Simulation summary

N_S in Sr2Zn2O2SeS in P3m1 (in the growth that favours it most) was studied in r2SCAN with HSE06 band edges (remark: further charges may be stable), where its formation energy with the Fermi level at midgap equals 1.97 eV.

Within r2SCAN on a learned potential's paths, S vacancy diffusion in Ti2S3 (titanium(III) sulfide) in Cc (path: the easiest that leads in all three directions) is found to have an activation energy for migration in all three dimensions of 2.16 eV.

Within r2SCAN+rVV10, P4/nmm TaMoN(001) on P63/mmc BN(0001) is found to have a shortest nearest-neighbor distance across the interface of 3.07 angstrom and an interface dipole of 0.545 eV.

Ba8Al10O5(BO3)12 in P-1 was studied in r2SCAN meta-GGA, where its r²SCAN energy gap without spin-orbit interaction equals 5.13 eV.

Within r2SCAN meta-GGA, PrNiGe (praseodymium nickel germanide) in Pnma is found to have a plasma frequency of 2.79 eV, a √⟨v_F²⟩ of 2.48 ×10⁵ m/s, an electrical resistivity times electron MFP of 17.3 ×10⁻¹⁶ Ω m², a smallest principal plasma frequency of 2.50 eV, a ħω_p (max) of 3.21 eV and an electrical resistivity times electron mean free path (ρ·λ) for transport along the best axis of 12.4 ×10⁻¹⁶ Ω m².

Ta4Ga2CN in P-3m1 was studied in r2SCAN meta-GGA, where its theoretical E_g^SOC equals 0.00 eV.

Within r2SCAN meta-GGA, V2CoB2 (vanadium cobalt boride) in P4/mbm is found to have a magnitude of C_Q(Co) of 19.9 MHz, a highest Co NQR frequency of 4.26 MHz, a principal EFG component V_zz at the B site of -0.14 ×10²¹ V/m², an electric field gradient asymmetry η at the boron nucleus of 0.96, a magnitude of C_Q(B) of 0.135 MHz and a highest B NQR frequency of 0.077 MHz.

Ru3PtAl4 in Pmmm was studied in r2SCAN meta-GGA, where its ΔH_f equals -0.88 eV/atom.

Within r2SCAN meta-GGA, intermetallic Zr2RuPtBi2 in I-42d (at 600 K) is found to have a cubic anharmonic force as a percentage of the harmonic force at classical thermal displacements of 19, a percentage contribution of four-phonon processes to the scattering of heat-carrying phonons of 6 and an off-diagonal contribution to lattice thermal conductivity in percent of 5.

Within HSE06 + spin-orbit coupling, free carriers (electrons) in BaGaNbO5 (barium gallium niobium oxide) in C2/c is found to have a thermopower at 600 K for a doping level of 1e+18 cm⁻³ of -694 μV/K, a thermopower at 600 K for a doping level of 1e+19 cm⁻³ of -496 μV/K, a thermopower at 600 K for a doping level of 1e+20 cm⁻³ of -304 μV/K and a thermopower at 600 K for a doping level of 1e+21 cm⁻³ of -137 μV/K.

Within PET-OMat-S (machine-learned potential), ZrGe2 (zirconium digermanide) in P6222 is found to have a V/N of 18.5 A^3/atom. As measured, ZrGe2 (Cmcm) has a volume of 17.78 Å³/atom (diffraction).

GdIrZn4 in F-43m was studied in r2SCAN meta-GGA, where its energy above hull (E_hull) equals 2 meV atom⁻¹, its cohesive energy equals 3.28 eV/atom, its calculated density equals 10.92 g cm⁻³ and its formation enthalpy with spin-orbit coupling equals -0.438 eV/atom.

Within LDA (VWN), YTiF6 in Fm-3m is found to have a density of states N(E) averaged over approximately E_F ± 0.2 eV of 0.875 states/eV per atom, a spin polarization near E_F of 100 % and a max. atomic spin moment m_s of 0.769 μB.

Within rev-vdW-DF2, a neutral Se-on-Sn antisite in LaSnSe in P4/nmm (24-atom cell) is found to have a density of states N(E) averaged over approximately E_F ± 0.4 eV of 0.484 states/eV per atom.

Within r2SCAN + spin-orbit coupling, CsTl2NbBr8 (cesium thallium niobium bromide) in P2/m is found to have a magnitude of the valence-band spin splitting of 0.00 meV, a valence-band spin-splitting constant of 0.00 eV Å, a spin splitting of the conduction band of 0.00 meV and a CB spin-splitting coefficient α of 0.00 eV Å.

CsBa2Mn2F11 (cesium barium manganese fluoride) in I4/mmm was studied in r2SCAN + spin-orbit coupling, where its MAE density equals 0.78 MJ/m³ and its magnetocrystalline anisotropy energy equals 0.67 meV per magnetic atom.

Within r2SCAN + spin-orbit coupling, C14H10Ag2N2O9 in C2/c is found to have a r2SCAN+SOC band gap of 2.12 eV.

The (001) facet of Zr3SnO8 (zirconium tin oxide) in I-42m was studied in r2SCAN meta-GGA, where its E_surf equals 1.29 J m⁻².

Within revPBE+D3, Fe3C-type Pd3Si is found to have an a of 5.675 angstrom, a b lattice parameter of 7.518 angstrom and a lattice parameter c of 5.234 angstrom. In experiments on it, a = 5.735, b = 7.555, c = 5.26 Å (diffraction, on the paper's own axes).

Within TM, copper aluminate spinel is found to have a density of states N(E) averaged over approximately E_F ± 0.4 eV of 0.443 states/eV per atom, a spin polarization near E_F of -86.90 % and a max. atomic spin moment m_s of 0.657 μB.

Y2FeSn2 in C2/m was studied in r2SCAN meta-GGA, where its N_4d(E_F) of Y in states/(eV·Y atom) equals 0.66, its N_3d(E_F) of Fe in states/(eV·Fe atom) equals 0.83, its N_5s(E_F) of Sn in states/(eV·Sn atom) equals 0.012 and its N_5p(E_F) of Sn in states/(eV·Sn atom) equals 0.17.

Within r2SCAN meta-GGA, Co2Ge (dicobalt germanide) in Pnma (at 600 K) is found to have a cubic anharmonic force as a percentage of the harmonic force at classical thermal displacements of 27, a percentage contribution of four-phonon processes to the scattering of heat-carrying phonons of 13 and an off-diagonal contribution to lattice thermal conductivity in percent of 21.

ScIrGa4Al in P4/mmm was studied in r2SCAN meta-GGA, where its average Bader volume per Sc atom equals 11.3 Å3, its average Bader volume per Ir atom equals 22.3 Å3, its average Bader volume per Ga atom equals 17.2 Å3 and its average Bader volume per Al atom equals 16.7 Å3.

intermetallic CaMgCu17 in R3m was studied in r2SCAN meta-GGA, where its ΔH_f equals -0.02 eV/atom.

Within r2SCAN+rVV10, from the optical spectrum, B2 FeCo in Pm-3m is found to have an intraband plasma energy ħω_p of 7.15 eV.

C12H12BiCl3N2 in P-1 was studied in r2SCAN+rVV10, where its ΔH_f equals -0.20 eV/atom.

Cs2MgMnCl6 in Fm-3m was studied in r2SCAN+U+rVV10, where its V/N equals 26.0 A^3/atom.

Within DFT (PBEsol), intermetallic AgRu in Pm-3m is found to have a density of states N(E) averaged over approximately E_F ± 0.2 eV of 1.444 states/eV per atom, a mean Fermi speed of 3.748 10⁵ m/s and an energy relative to the P4/mmm phase of 223.4 meV atom⁻¹.

Pt2CuAg in R3m was studied in r2SCAN meta-GGA, where its Im ε_inter at ħω = 0.5 eV equals 40, its Im ε_inter at ħω = 0.75 eV equals 41, its Im ε_inter at ħω = 1 eV equals 33, its Im ε_inter at ħω = 1.25 eV equals 25, its Im ε_inter at ħω = 1.5 eV equals 20 and its Im ε_inter at ħω = 2 eV equals 16.

Within r2SCAN+rVV10 shifted to the HSE06 gap, KRhTe2 (potassium rhodium telluride) in P-3m1 is found to have a theoretical absorption edge offset above E_g of 0.58 eV, a direct absorption onset at α = 10 μm⁻¹ of 1.73 eV, an α_direct at λ = 589 nm of 61 per μm and an ideal solar cell efficiency η (thickness L = 0.5 μm, direct absorption) of 16.5 %.

Within DFT (PBEsol), F substituting for O (3-fold site) in K2Li2RhO4 in C2/m (1 in 16) is found to have a net μ_spin per cell of 3 μB and a max. atomic spin moment m_s of 0.519 μB.

Ba2Hf2Si3O12 in P213 was studied in HSE06 hybrid DFT, where its theoretical VBM–CBM gap equals 6.23 eV.